DFT results

crystal	space group	method	remark	result	measured
Y2Fe3Al	R-3m	r²SCAN	-	volume scaling exponent of the magnetic moment 0.85; B 84.4 GPa	-
Ba4InO	Cmcm	r2SCAN+rVV10	-	volume scaling exponent of the magnetic moment -0.22; B 19.8 GPa	-
LaCoRhGa2	#11	r²SCAN	-	volume scaling exponent of the magnetic moment 3.54; B 94.6 GPa	-
Dy6FeTe2	P-62m	r2SCAN+rVV10	4f moments left out	volume scaling exponent of the magnetic moment 0.85; B 61.1 GPa	-
RhPt6Ga	Fmmm	r²SCAN	-	volume scaling exponent of the magnetic moment 18.1; B 250 GPa	-
CaFe6Al6	#71	r²SCAN	-	volume scaling exponent of the magnetic moment 1.23; B 114 GPa	-
HfTi2Zn9	#166	r²SCAN	-	volume scaling exponent of the magnetic moment 0.93; B 117 GPa	-
Sr2CrPt3As4	#115	r²SCAN	-	volume scaling exponent of the magnetic moment 0.58; B 100 GPa	-
Ta2MnPt9	#123	r²SCAN	-	volume scaling exponent of the magnetic moment 0.26; B 254 GPa	-
TaMoFe4	#164	r²SCAN	-	volume scaling exponent of the magnetic moment 1.12; B 197 GPa	-
Ti5VIr4	#51	r²SCAN	-	volume scaling exponent of the magnetic moment 3.84; B 198 GPa	-
Fe6CoGe	#166	r²SCAN	-	volume scaling exponent of the magnetic moment 0.61; B 170 GPa	-
CoRuGa2	#123	r²SCAN	-	volume scaling exponent of the magnetic moment 3.37; B 193 GPa	-
Y8Zr	#139	r²SCAN	-	volume scaling exponent of the magnetic moment 1.91; B 40.1 GPa	-
Co6Ni5Rh	#65	r²SCAN	-	volume scaling exponent of the magnetic moment 0.47; B 214 GPa	-
cubic LaNiO3	-	r2SCAN+U	-	volume scaling exponent of the magnetic moment 1.32; B 192 GPa	LaNiO3 (R-3c): bulk modulus = 188 GPa (powder, room-temperature measurement)
V6CoIr	#200	r²SCAN	-	volume scaling exponent of the magnetic moment 9.70; B 232 GPa	-
Ti3Ir2Au	#123	r²SCAN	-	volume scaling exponent of the magnetic moment 1.61; B 196 GPa	-
Mg14MnBi	#187	r²SCAN	-	volume scaling exponent of the magnetic moment 0.28; B 41.2 GPa	-
Fe3Ni3Ga2	#47	r²SCAN	-	volume scaling exponent of the magnetic moment 0.56; B 177 GPa	-
Ca2Fe2O7	#227	r2SCAN+U	-	volume scaling exponent of the magnetic moment 1.03; B 143 GPa	-
La2Co5B4	Fmmm	r²SCAN	-	volume scaling exponent of the magnetic moment 4.50	-
CaSnVF6	#163	r2SCAN+U	-	volume scaling exponent of the magnetic moment 0.01; B 53.1 GPa	-
La2Ni3IrSn4	#115	r²SCAN	-	volume scaling exponent of the magnetic moment 2.78; B 106 GPa	-